Computed values

Task: estimate the vdW-DF-cx result for InSbSe3 (R3m).
Answer: harmonic average of the effective mass of holes over crystal directions 0.374 m0

Q: What does r2SCAN+rVV10 give for Zn4Mn2As2Te3 (I-4m2)?
A: The mean atomic volume is 24 Å^3/atom.

Q: What does an independent-particle absorption spectrum (r2SCAN, shifted to HSE06's gap) give for Sc2C3N6 (C2/m) (gap: HSE06, wavelength: 589, thickness: 500)?
A: The calculated optical absorption edge minus bandgap is 0.34 eV, the variation of the optical absorption onset with polarisation is 0.10 eV, the optical absorption coefficient α at 589 nm is 0.00 per μm, the photovoltaic efficiency limit for an absorber thickness of 500 nm is 0.0 %, the 589 nm refractive index is 2.13 and the birefringence at 589 nm is 0.882.

Q: What does r2SCAN+rVV10 give for ThTe2I2 (C2/m)?
A: The mean atomic volume is 40 Å^3/atom.
Experimentally, it has a volume of 39.44 Å³/atom (diffraction).

Q: What does r²SCAN give for Ru3LaGe2 (P6/mmm)?
A: The calculated energy band gap is 0.0 eV.

Task: estimate the HSE result for Nb4K2O11 (R3c).
Answer: calculated lowest direct bandgap 4.24 eV

Q: What does HSE give for β-Mg3As2 (P-3m1)?
A: The heat of formation is -0.7 eV per atom.
Experimentally, Mg3As2 (cubic, Ia-3) has a formation enthalpy of -421 kJ/mol.

Task: estimate the r²SCAN result for W3Nb2Ta2 (I4/mmm) (NM calculation).
Answer: density ρ 15.37 g/cm3 and total density of states (TDOS) at EF 0.924 per eV per atom